Computed values

Sr2V0.5Sn0.5O4 (space group I4/mmm), random alloy by r2SCAN+U -> average volume per atom 14.1 Å³ per atom
AgS4SbSc (space group Imma) by r2SCAN -> average volume per atom 22.7 Å³ per atom
C3Si (space group Pmma), (001)-plane biaxial strain: +1.5% by r2SCAN -> average volume per atom 8.2 Å³ per atom
O6PbSrTe (space group P312) by PBEsol -> average volume per atom 15.2 Å³ per atom
PdTiZr (space group P4/nmm) by r2SCAN+SOC -> average volume per atom 18.0 Å³ per atom
Cs2K2IrO6 (space group C2/m) by r2SCAN -> average volume per atom 20.4 Å³ per atom
AsNa6PS8 (space group Pm) by PBEsol -> average volume per atom 26.3 Å³ per atom
C26H22CuN8O12 (space group P-1) by r2SCAN+rVV10 -> average volume per atom 9.6 Å³ per atom
O7P2Pd2 (space group C2/c) by r2SCAN -> average volume per atom 12.7 Å³ per atom
CFeLa (space group Fmmm) by r2SCAN+rVV10 -> average volume per atom 16.8 Å³ per atom
tetragonal Br5CsPb2 by optB86b-vdW -> average volume per atom 33.5 Å³ per atom
C17H15NO2S (space group P-1) by r2SCAN+rVV10 -> average volume per atom 9.7 Å³ per atom
AlIn3P4 (space group Cm) by PET-OMAD-S (machine-learned potential) -> average volume per atom 24.1 Å³ per atom
Ca3Ge4Sr2 (space group P21/c) by r2SCAN -> average volume per atom 27.8 Å³ per atom
La2Mg3N4 (space group C2/m) by r2SCAN -> average volume per atom 15.9 Å³ per atom
SScSe (space group P-1) by r2SCAN+rVV10 -> average volume per atom 21.1 Å³ per atom
Co3RhSb4 (space group P2/m) by r2SCAN -> average volume per atom 17.4 Å³ per atom
B1 SSc by mBEEF -> average volume per atom 17.9 Å³ per atom [experimental value: volume 17.23 Å³/atom (diffraction)]
NbZnPt2 (space group P4/mmm) by r2SCAN+rVV10 -> average volume per atom 15.3 Å³ per atom
K2PbP4O12 (space group I-4) by r2SCAN -> average volume per atom 14.9 Å³ per atom
SSe3TeZn5 (space group Cm), (001)-plane biaxial strain: -1% by CHGNet 0.3.0 (machine-learned potential) -> average volume per atom 23.9 Å³ per atom
HoYCr2O8 (space group F222) by r2SCAN+U -> average volume per atom 13.1 Å³ per atom
monoclinic Ba2BiO6Sb by r2SCAN -> average volume per atom 15.7 Å³ per atom [experimental value: volume 15.54 Å³/atom (diffraction)]
NaBeP (space group P-6m2) by ωB97X -> average volume per atom 17.6 Å³ per atom